First-principles data

Task: estimate the Boltzmann equation in r2SCAN result for α-sodium tetrahydroaluminate (temperature: 300).
Answer: directionally averaged lattice contribution to the thermal conductivity at room temperature (DFT, r2SCAN) 2.9 W m⁻¹ K⁻¹, lowest directional κ_L at room temperature (r2SCAN, phonon BTE) 2.44 W m⁻¹ K⁻¹, ratio of maximum to minimum directional lattice thermal conductivity at room temperature from the Boltzmann transport equation with the r2SCAN functional 1.25, r2SCAN BTE mode-averaged phonon linewidth normalized by frequency at room temperature 2.9 % and r2SCAN BTE coherent share of κ_lat at room temperature 12 %

Q: What does Boltzmann equation in r2SCAN give for TaBO4 in I41/amd (temperature: 300)?
A: The directionally averaged lattice contribution to the thermal conductivity at room temperature (DFT, r2SCAN) is 46.1 W m⁻¹ K⁻¹, the lowest directional κ_L at room temperature (r2SCAN, phonon BTE) is 43.10 W m⁻¹ K⁻¹, the ratio of maximum to minimum directional lattice thermal conductivity at room temperature from the Boltzmann transport equation with the r2SCAN functional is 1.21, the r2SCAN BTE mode-averaged phonon linewidth normalized by frequency at room temperature is 0.6 % and the r2SCAN BTE coherent share of κ_lat at room temperature is 1 %.

Q: What does Boltzmann equation in r2SCAN give for cubic lithium cadmium antimonide LiCdSb in F-43m (temperature: 300)?
A: The directionally averaged lattice contribution to the thermal conductivity at room temperature (DFT, r2SCAN) is 4.04 W m⁻¹ K⁻¹, the lowest directional κ_L at room temperature (r2SCAN, phonon BTE) is 4.04 W m⁻¹ K⁻¹, the ratio of maximum to minimum directional lattice thermal conductivity at room temperature from the Boltzmann transport equation with the r2SCAN functional is 1.00, the r2SCAN BTE mode-averaged phonon linewidth normalized by frequency at room temperature is 3.2 % and the r2SCAN BTE coherent share of κ_lat at room temperature is 2 %.
In the lab, it shows a thermal conductivity of 3.2 W/(m K) (polycrystal, 303 K, less the electrons' part, laser flash).

Q: What does Boltzmann equation in r2SCAN give for RhPS in P213 (temperature: 300)?
A: The directionally averaged lattice contribution to the thermal conductivity at room temperature (DFT, r2SCAN) is 42.5 W m⁻¹ K⁻¹.

Q: What does Boltzmann equation in r2SCAN give for Cs2SnBiAs in C2/m (temperature: 300)?
A: The directionally averaged lattice contribution to the thermal conductivity at room temperature (DFT, r2SCAN) is 0.31 W m⁻¹ K⁻¹, the lowest directional κ_L at room temperature (r2SCAN, phonon BTE) is 0.21 W m⁻¹ K⁻¹, the ratio of maximum to minimum directional lattice thermal conductivity at room temperature from the Boltzmann transport equation with the r2SCAN functional is 2.26, the r2SCAN BTE mode-averaged phonon linewidth normalized by frequency at room temperature is 6.7 % and the r2SCAN BTE coherent share of κ_lat at room temperature is 23 %.

Task: estimate the Boltzmann equation in r2SCAN result for CuAl4Sb3Te2 in I-4m2 (temperature: 300).
Answer: directionally averaged lattice contribution to the thermal conductivity at room temperature (DFT, r2SCAN) 15.1 W m⁻¹ K⁻¹